Ti5Ru6In in Immm | r2SCAN | electrons per atom (filled shells, In 5p): 2.3 | band centre from the Fermi level (filled shells, In 5p): -3.34 eV
matlockite-type barium hydride chloride | the Bethe-Salpeter equation (on r2SCAN's bands) | binding energy of the lowest singlet exciton by the Bethe-Salpeter equation: 0.517 eV | height of the first bright exciton above the lowest singlet: 433 meV | separation of the lowest singlet from the first that isn't dark: 433 meV | height of the lowest singlet exciton above the lowest triplet: 141.5 meV
Sb1 Sc3 Se2 in C2/c, monoclinic | PBEsol | density: 5.41 g/cm³ | energy above competing phases: 37 meV/atom | states at Fermi level: 0.50 per eV per atom
KCuThS3 in Cmcm | r2SCAN | gap slope with pressure: -20.2 meV/GPa | calculated gap slope with log volume: 0.61 eV | calculated least direct gap slope with log volume: 0.43 eV | hydrostatic bulk modulus: 30.4 GPa
Cr1 Mo3 in Pm-3n, cubic, Co_{Cr} defect, site fraction 1/8 | r2SCAN | lattice constant a: 4.900 Å | mean distance from the doped site to its 12 nearest neighbours: 2.735 Å | change in volume per atom: -0.431 %
2H-silver aluminum oxide | WC | mean electron effective mass: 0.49 electron masses
bismuth disulfide (BiS2) in C2/m, monoclinic | HSE06 with spin–orbit coupling | undoped carriers of each sign (600 K): 4.3e+14 per cm³ | undoped carriers of each sign (900 K): 6e+16 per cm³
Ag2 At6 In1 Li3 in P31m, trigonal | HSE06 | calculated band gap: 2.84 eV
O1 Si1 Sr3 in Imma, orthorhombic | r2SCAN with spin–orbit coupling (remark: The undoped crystal's own electrons and holes change the coefficient by 10 μV/K or more up to 10¹⁸ per cm³ at 600 K and up to 10¹⁹ at 900 K, and the second set's often at heavier doping and lower temperature too. Those values hang on the gap, and on giving electrons and holes the same relaxation time. r2SCAN usually makes a gap too narrow. HSE06 gives these bands a gap of 0.58 eV) | undoped Seebeck coefficient (a, 300 K): -22 μV/K | undoped Seebeck coefficient (a, 600 K): -24 μV/K | undoped Seebeck coefficient (a, 900 K): -12 μV/K | undoped Seebeck coefficient (b, 300 K): -136 μV/K | undoped Seebeck coefficient (b, 600 K): 45 μV/K | undoped Seebeck coefficient (b, 900 K): 55 μV/K
As1 Hf2 K1 O6 in Amm2, orthorhombic, at 6 GPa | r2SCAN | lattice constant a: 8.057 Å | lattice constant b: 5.635 Å | lattice constant c: 5.839 Å | density: 7.103 g/cm³ | mean distance to the nearest neighbour: 2.028 Å | shortest distance from O to its first shell of neighbours: 1.767 Å
bismuth zinc titanate (Bi2ZnTiO6) in P4mm, tetragonal | r2SCAN+rVV10 | hole mass (in the ab plane): 0.83 m_e
P1 Pt1 Sr2 in P21/m, monoclinic | r2SCAN+rVV10 | absorption of a small sphere in water (400 to 700 nm): 17 μm²/μm³ | absorption of a small sphere in water (700 to 1350 nm): 4.9 μm²/μm³
(113)-oriented P2 S7 U1 surface in Fddd, orthorhombic, terminated by half a layer of S, with S, half a layer of S and PS beneath, from the bulk band edges | r2SCAN+rVV10 | surface electron affinity: 5.67 eV
W2SeS3 in P-6m2, (0001) surface, ending in Se over W, from the bulk band edges | HSE06 | surface ionization energy: 5.37 eV
beta-lithium aluminide, +2.25% isotropic strain within the (110) plane | r2SCAN+D3(BJ)-ATM | density of states within about 0.2 eV of the Fermi level: 0.153 states/eV per atom | mean Fermi velocity: 5.435 10⁵ m/s | Drude plasma energy (mean over directions): 2.676 eV | energy relative to the unstrained cell: 6.410 meV/atom | mean in-plane stress, positive in tension: 2.812 GPa
silicon carbide (SiC) in Imm2, orthorhombic, +1.5% isotropic strain within the (001) plane | r2SCAN | volume: 11.5 Å³ per atom [expt.: unstrained SiC (R3m): volume 10.33 Å³/atom (diffraction)]